Simulation summary

monoclinic HfO2, substitutional N on the O site complexed with an O-site vacancy
functional: PBE0
remark: the host may rearrange around N_O–v_O(+7); N_O–v_O(+7) may not be converged; N_O(+5) may not be converged
binding energy (positive if they attract) (N_O(+5) + v_O(+2) → N_O–v_O(+7)): -1.22 eV

Cd3Hg3Se2Te4 (Cm, no. 8), -1.2% [010] uniaxial strain
functional: r2SCAN
lattice constant a: 16.87 Å
lattice constant b: 4.493 Å
lattice constant c: 10.86 Å
density: 6.730 g/cm³
mean distance to the nearest neighbour: 2.737 Å
shortest distance from Se to its first shell of neighbours: 2.663 Å

Fe3CoNi3 (R3m)
functional: r2SCAN
calculated band gap: 0.00 eV

Y6AsO12 (R-3, no. 148)
functional: r2SCAN
states at the Fermi level per eV per atom of its element (Y 4d): 0.043
states at the Fermi level per eV per atom of its element (As 4s): 0.001
states at the Fermi level per eV per atom of its element (As 4p): 0.002
states at the Fermi level per eV per atom of its element (O 2p): 0.68

Ca8GaAl2 (C2/m, no. 12)
functional: r2SCAN
shear modulus: 19.5 GPa
Young's modulus: 47.5 GPa
Poisson ratio: 0.21
density: 2.11 g/cm³
hydrostatic bulk modulus: 27.3 GPa
universal anisotropy index: 0.66

L12 YPd3
functional: HSE06+D3
volume: 16.2 Å³/atom
measured: volume = 16.74 Å³/atom (diffraction)

Pb2TeCl2 (R-3m)
functional: vdW-DF3-opt2
lowest optical phonon at the zone centre (negative if imaginary): 42.23 cm⁻¹

HfGe on Ge(100)
functional: r²SCAN with HSE06 band edges
electron barrier: 0.32 eV
hole barrier: 0.33 eV

LiNd2RuO6 (P2_1/c, no. 14)
functional: HSE06
remark: 4f levels left out
calculated least direct gap: 2.66 eV
calculated band gap with spin-orbit coupling: 2.55 eV

Pd8Ga2Te (Immm)
functional: r2SCAN
plasma frequency: 4.14 eV
rms Fermi velocity: 5.31 ×10⁵ m/s
resistivity times mean free path: 16.3 ×10⁻¹⁶ Ω m²
lowest plasma frequency: 3.89 eV
highest plasma frequency: 4.36 eV
resistivity times mean free path along best axis: 14.9 ×10⁻¹⁶ Ω m²

Ni2TiAl (Fm-3m)
functional: RPBE
energy of formation: -0.61 eV/atom

CaNi3(P2O7)2 (P2_1/c, no. 14)
functional: r²SCAN+U
net moment: 0.00 μB/atom

ScTiRh6 (P4/mmm, no. 123)
functional: r2SCAN
elastic constant (C11): 323 GPa
elastic constant (C12): 177 GPa
elastic constant (C13): 175 GPa
elastic constant (C33): 320 GPa
elastic constant (C44): 144 GPa
elastic constant (C66): 151 GPa

Mg2SiSe4 (Pnma)
functional: r2SCAN
volume: 23.4 Å³/atom

C2H6K3O8P (P-1), (010) surface, ending in half a plane of K over H, from the bulk band edges
functional: HSE06
surface ionization energy: 5.56 eV

ZnMnCrTe3 (I4mm, no. 107)
functional: r²SCAN+rVV10
largest atomic moment: 4.42 μB
magnetisation: 0.00 T
size of the spin polarisation at Fermi level: 0.00 %
lead of parallel spins over the best other order: -7 meV per magnetic atom

CaMg2(PO4)2 (P-3), at 300 K
functional: r2SCAN
isochoric heat capacity: 2.04 MJ/(m³ K)

Ba3PtO4 (I4/mmm, no. 139)
functional: r²SCAN+rVV10
remark: doubtful
hole mass (harmonic mean over directions): 2.813 m_e

MgCuSb (P6_3/mmc, no. 194)
functional: HSE06
calculated band gap with spin-orbit coupling: 0.00 eV

(130)-oriented SrSbO2Cl surface (Cmcm, no. 63)
functional: r²SCAN+rVV10
surface energy: 0.55 J/m2

(0001)-oriented Ni2In-type Zr2Al surface, top layer half a layer of Zr, then ZrAl
functional: r2SCAN
surface energy: 2.00 J/m2

SrNiPtSi2 (I-4m2, no. 119)
functional: r2SCAN
interband ε2 (0.5 eV): 60
interband ε2 (0.75 eV): 40
interband ε2 (1 eV): 21
interband ε2 (1.25 eV): 11
interband ε2 (1.5 eV): 9.2
interband ε2 (2 eV): 7.8

Cu2P (P4/nmm, no. 129)
functional: r2SCAN
energy of formation: -0.03 eV/atom

SrLaRh2In4 (Amm2)
functional: r2SCAN
calculated band gap: 0.00 eV

CoAsO4 (C2/m, no. 12)
functional: G0W0+BSE
energy of the lowest bright exciton: 2.592 eV

SrPd3Si2 (Imma, no. 74)
functional: r2SCAN
shear modulus: 50.4 GPa
Young's modulus: 133 GPa
Poisson ratio: 0.32
density: 7.32 g/cm³
hydrostatic bulk modulus: 120 GPa
universal anisotropy index: 0.14

non-crystalline Si72H23N5 (mass density 2.195 g cm⁻³)
functional: r²SCAN+rVV10
remark: a learned potential made the glass; this method failed its lab check; its conductivities tend to be low
Allen-Feldman thermal conductivity (100 K): 0.361 W/(m K)
Allen-Feldman thermal conductivity (150 K): 0.466 W/(m K)
Allen-Feldman thermal conductivity (200 K): 0.528 W/(m K)
Allen-Feldman thermal conductivity (250 K): 0.566 W/(m K)
Allen-Feldman thermal conductivity (400 K): 0.619 W/(m K)
Allen-Feldman thermal conductivity (500 K): 0.633 W/(m K)

SrTe3O8 (P4_2/m, no. 84)
functional: r2SCAN
shear modulus: 29.9 GPa
Young's modulus: 81.4 GPa
Poisson ratio: 0.36
density: 6.21 g/cm³
hydrostatic bulk modulus: 93.2 GPa
universal anisotropy index: 12

In3Al2N2P3 (Imm2, no. 44)
functional: r2SCAN
remark: doubtful
hole mass (harmonic mean over directions): 0.241 m_e

LaP3O9·3H2O (P-6)
functional: r2SCAN
energy above hull: 32 meV/atom
cohesive energy: 4.87 eV/atom
density: 2.97 g/cm³

LiHTe (Pmc21)
functional: PBEsol
volume: 22.3 Å³/atom

InGaZnO4 (P2/m, no. 10), indium–oxygen divacancy, ordered alloy
functional: HSE06
remark: shallow levels aren't counted
lowest stable charge: -1 e